Crystal, Space group, System, Method, Remark, Highest-frequency Γ mode without LO–TO splitting [1/cm], measured
InBi (indium monobismuthide), #129, -, r²SCAN+rVV10, without LO-TO splitting, 135, -
Ga6AsSb5, #25, -, DFT (PBEsol), without LO-TO splitting, 242, -
SiO2 (silicon(IV) oxide), #14, "(001)-plane biaxial strain: -2.4%, cell clamped out of plane", r2SCAN meta-GGA, without LO-TO splitting, 1196, "unstrained SiO2 (rutile (stishovite), P42/mnm): highest zone-centre phonon 967 cm⁻¹ (Raman scattering)"
Sr5Si2N6, #15, -, r2SCAN meta-GGA, without LO-TO splitting, 841, -
K2ClBr, #166, -, DFT (PBEsol), without LO-TO splitting, 148, -
V4MoS8, P63/mmc, -, r2SCAN meta-GGA, without LO-TO splitting, 449, -
WNaCsCl6, #149, -, SevenNet-0 (machine-learned potential), without LO-TO splitting, 282, -
TiMo2Mn, F-43m, -, r2SCAN meta-GGA, without LO-TO splitting, 292, -
elpasolite cesium sodium iron chloride, -, -, optB88-vdW, without LO-TO splitting, 281, "highest zone-centre phonon 299.7 cm⁻¹ (single crystal, 110 K, polarised Raman scattering)"
Ga2Al3P5, I-4m2, -, r2SCAN meta-GGA, without LO-TO splitting, 478, -
HfZr2SiO8, Immm, -, SevenNet-0+D3(BJ) (machine-learned potential), without LO-TO splitting, 798, -